Laboratory data

SbAsO3 (P21/c, Z = 4, diffraction) by measurement -> conventional cell volume 326.6 Å³, or 16.33 Å³ per atom
LaFeAsO (tetragonal ZrCuSiAs-type, P4/nmm, Z = 2, 300 K, diffraction) by measurement -> conventional cell volume 142.1 Å³, or 17.77 Å³ per atom
NpN (rock-salt, Fm-3m, 8 atoms per cell, 300 K) by measurement -> conventional cell volume 117.6 Å³, or 14.71 Å³ per atom
Fe3Nb3C (M6C carbide, Fd-3m, Z = 16, precipitate in 18Cr-9Ni-2Nb steel, suggested formula) by measurement -> conventional cell volume 1435 Å³, or 12.81 Å³ per atom
PbF2 (cotunnite (alpha), Pnma, Z = 4, powder, 300 K, Pnma setting, x-ray diffraction) by measurement -> conventional cell volume 192.5 Å³, or 16.04 Å³ per atom
LiFeO2 (α, ordered tetragonal, I41/amd, Z = 4, annealed at 570 C) by measurement -> conventional cell volume 144.2 Å³, or 9.01 Å³ per atom
Li (Fm-3m, 4 atoms per cell, compiled diffraction value) by measurement -> conventional cell volume 85.42 Å³, or 21.35 Å³ per atom
LiH4C4IO5 (P21/c, 60 atoms per cell, 295 K, diffraction) by measurement -> conventional cell volume 778.2 Å³, or 12.97 Å³ per atom